First-principles data

Compound & Symmetry & System & Theory & Average volume per atom [Å^3/atom] & experimental value \\
\hline
La3IrAu & Cmcm & - & SevenNet-0 (machine-learned potential) & 30.4 & - \\
monoclinic AgInI$_{2}$ & C2/m & - & r2SCAN+rVV10 & 36.8 & - \\
ZrGe2 & Fddd & - & PET-OMAD-S (machine-learned potential) & 17.6 & ZrGe2 (Cmcm): volume = 17.78 Å³/atom (diffraction) \\
anti-rutile Ti$_{2}$N & - & - & r2SCAN meta-GGA & 12.3 & volume = 12.37 Å³/atom (diffraction) \\
tetragonal HfZn$_{2}$Si & P4/mmm & - & r2SCAN meta-GGA & 15.4 & - \\
tetragonal Ti$_{4}$RhCo & P4/mmm & - & SevenNet-l3i5 (machine-learned potential) & 15.1 & - \\
TaNbCN & R-3m & +3.6% uniaxial strain along [0001] & PET-OMat-S (machine-learned potential) & 11.4 & - \\
Ti2VS4 & C2/m & - & r2SCAN meta-GGA & 17.1 & - \\
monoclinic ordered Sn$_{0.5}$Ge$_{0.5}$Pb$_{2}$ & Cm & - & r2SCAN meta-GGA & 37.3 & - \\
BaCaTe4 & P4/nbm & - & r2SCAN+rVV10 & 34.6 & - \\
trigonal CaMgCoF$_{6}$ & P$\bar{3}$1c & - & r2SCAN+U & 12.8 & - \\
orthorhombic Mg$_{3}$TaS$_{4}$ & Cmmm & - & GGA-PBEsol & 16.6 & - \\
tetragonal ScZnIn$_{2}$ & P4/mmm & - & r2SCAN meta-GGA & 20.2 & - \\
monoclinic W$_{2}$Nb$_{2}$C$_{3}$ & C2/m & - & r2SCAN meta-GGA & 11.9 & - \\
Y3AuZn3 & Imm2 & - & r2SCAN meta-GGA & 22.4 & - \\
tetragonal Mg$_{8}$Cu$_{2}$AlZn & P422 & [001] axis strained uniaxially by +0.5% & SevenNet-l3i5 (machine-learned potential) & 19.4 & - \\
trigonal Pb$_{2}$As & P$\bar{3}$m1 & - & optB86b-vdW & 28.0 & - \\
trigonal Pt$_{2}$TeO$_{6}$ & P31m & - & r2SCAN meta-GGA & 12.6 & - \\
orthorhombic PdCuSbSeS & Cmc2$_{1}$ & - & SevenNet-0 (machine-learned potential) & 20.6 & - \\
monoclinic CaAu$_{2}$Sn$_{2}$ & C2/m & - & r2SCAN meta-GGA & 24.5 & - \\
trigonal ZrCo$_{2}$Ag & P3 & - & r2SCAN meta-GGA & 14.9 & - \\
monoclinic NiMnSb$_{2}$O$_{6}$ & C2/c & - & r2SCAN+U & 11.9 & - \\
SrFe2(PO4)2·2H2O & C2/m & - & r2SCAN+U & 10.0 & - \\
InAlZn2 & P4/mmm & - & PET-OMAD-S (machine-learned potential) & 17.6 & - \\